According to GAM, potassium barium hafnium oxide (KBaHf2O6) in Fm-3m has a formation energy per atom of -2.59 eV/atom.
At the DFT (r2SCAN) level, intermetallic CaHf2Ni9 in R-3m shows a formation energy per atom of -0.31 eV/atom.
According to DFT (r2SCAN), intermetallic Ti4TcMn in Pmmn has a formation energy per atom of -0.23 eV/atom.
According to BLYP, CIn6N2 in C2/m (remark: doubtful: it includes the strain energy of another functional's geometry) has a formation energy per atom of 0.57 eV/atom.
According to DFT (r2SCAN), intermetallic NbRh in P4/mmm has a formation energy per atom of -0.45 eV/atom.
At the r2SCAN+D3(BJ) level, potassium calcium tin oxide (K2CaSnO4) in P2/m shows a formation energy per atom of -2.21 eV/atom.
According to DFT (r2SCAN), Ni5IrZn2 in P-1 has a formation energy per atom of -0.09 eV/atom.
At the hybrid DFT (HSE06) level, HfZr2Pt3Ga3 in Amm2 shows a formation energy per atom of -1.14 eV/atom.
At the r2SCAN+rVV10 level, AsP3Si2Zn2 in C2 shows a formation energy per atom of -0.36 eV/atom.
At the DFT (r2SCAN) level, hafnium rhodium germanide (Hf2RhGe2) in P4/mbm shows a formation energy per atom of -0.81 eV/atom.
At the DFT (r2SCAN) level, intermetallic Ca2Ir3In9 in Cmcm shows a formation energy per atom of -0.43 eV/atom.
According to rVV10, niobium tungsten sulfide (Nb3WS8) in R-3m has a formation energy per atom of -1.00 eV/atom.
According to DFT (r2SCAN), AgCu4AuSn2 in Pmm2 has a formation energy per atom of 0.04 eV/atom.
At the r2SCAN+U+rVV10 level, rubidium cobalt iodide (Rb2CoI5) in I4mm shows a formation energy per atom of -0.89 eV/atom.
At the r2SCAN+rVV10 level, mercury neptunium iodide (HgNp2I6) in P-31m shows a formation energy per atom of -1.14 eV/atom.
At the HSE06+D3 level, Fe7C3 in Pnma shows a formation energy per atom of 0.26 eV/atom.
According to r2SCAN+rVV10, Ca2Sc3Bi4 in P21/c has a formation energy per atom of -0.92 eV/atom.
According to TM, sodium scandium bismuth oxide (NaSc2BiO6) in R3 has a formation energy per atom of -2.41 eV/atom.
At the rev-vdW-DF2 level, TiSe2 in R-3c shows a formation energy per atom of -1.13 eV/atom.
At the r2SCAN+rVV10 level, hafnium zirconium tin oxide (HfZrSnO6) in P-1 shows a formation energy per atom of -3.15 eV/atom.
According to DFT (r2SCAN), CaRhPtSi2 in I-4m2 has a formation energy per atom of -1.01 eV/atom.
According to rVV10, Si2SeS3 in P21 has a formation energy per atom of -0.65 eV/atom.
At the rev-vdW-DF2 level, Ba2Mg2S3Se in Pmm2 shows a formation energy per atom of -1.86 eV/atom.
According to DFT (r2SCAN), YSc3Zn2 in Pmc21 has a formation energy per atom of -0.27 eV/atom.
According to MS2, Nb3Br8 in R-3m has a formation energy per atom of -0.99 eV/atom.
At the MS2 level, L12 ErPt3 shows a formation energy per atom of -1.05 eV/atom. Experiment gives it a formation enthalpy of -370 kJ/mol (by direct synthesis calorimetry).
According to rev-vdW-DF2, GeSnO2Br2 in P4mm has a formation energy per atom of -1.08 eV/atom.
According to r2SCAN+U, Fe5V(PO4)6 in P1 has a formation energy per atom of -2.23 eV/atom.
According to DFT (r2SCAN), strontium nickel copper silicide (Sr2Ni3CuSi2) in P3m1 has a formation energy per atom of -0.46 eV/atom.
According to DFT (r2SCAN), intermetallic TbPdSn in Pnma has a formation energy per atom of -0.99 eV/atom.
According to DFT (r2SCAN), intermetallic ZrAuGa in P6_3/mmc has a formation energy per atom of -0.63 eV/atom.
At the DFT (r2SCAN) level, In(SeO3)F in P21/m shows a formation energy per atom of -1.56 eV/atom.